DFT results

With r2SCAN, from the Fermi surface, we obtain for Ba4AlSi3 [Amm2] a mean plasma frequency of 1.53 eV.
With DFT-r2SCAN, we obtain for GdZnCl₅ [P4/n, #85] a density of 3.47 g/cm³, an energy above competing phases of 31 meV/atom and a cohesive energy of 3.76 eV/atom.
Calculations on Sc₂AlSiB₂C₂ [P3m1, #156] with DFT-r2SCAN yield a formation energy of -0.47 eV/atom.
Calculations on a two-dimensional (2D) nanosheet of MoSSe [P6₃mc, #186] (4-layer slab) with PBE+D3(BJ) yield a cleavage energy of 0.66 J/m2.
Calculations on Y₂PaCH₄ [R3m, #160] with PBEsol, quasi-harmonic to first order yield a mean linear thermal expansion at 300 K by PBEsol of 6.1 10⁻⁶/K, a mean linear thermal expansion from 300 to 1000 K by PBEsol of 9.6 10⁻⁶/K and a mean Grüneisen parameter at 300 K by PBEsol of 1.07.
Calculations on ordered Hf₀.₇₅Ti₀.₂₅O₂ [I-42m, #121] with DFT-PBE yield a hole mass (harmonic mean over directions) of 1.580 m_e.
With HSEsol, we obtain for SrCu₂As₂ [I4/mmm, #139] a magnetic moment of 0.00 μB/atom.
Experimentally, SrZrO3 (Pnma) has a Poisson's ratio of 0.25. Experimentally, SrZrO3 (perovskite, Pnma) has a Young's modulus of 169.5 GPa (ceramic, pressureless sintered, nanoindentation). With SevenNet-l3i5 (machine-learned potential), we obtain for cubic strontium zirconium trioxide [Pm-3m, #221] a shear modulus (Hill average) of 85.94 GPa, a Young's modulus (Hill average) of 217.4 GPa, an elastic constant C11 of 316.7 GPa, an elastic constant C12 of 72.80 GPa, an elastic constant C44 of 67.78 GPa and a Poisson's ratio (Hill average) of 0.265.
With DFT-PBEsol, we obtain for Sc2Zn3Ge [R-3m] a formation energy of -0.45 eV/atom.
With DFT-r2SCAN, we obtain for Ba₄SnTeS₄ [P4/nmm, #129] a density of 4.63 g/cm³, an energy above competing phases of 23 meV/atom and a cohesive energy of 4.52 eV/atom.
With DFT (LDA), we obtain for MoCrS₄ [P-6m2, #187] a lowest optical phonon at the zone centre (negative if imaginary) of 38.94 cm⁻¹.
As measured, unstrained TaAl3 (I4/mmm) has a volume of 15.75 Å³/atom (293 K, diffraction). Calculations on D022 TaAl3 [I4/mmm] (-3.6% biaxial strain in the (110) plane) with DFT-PBE yield a volume of 15.0 Å³/atom.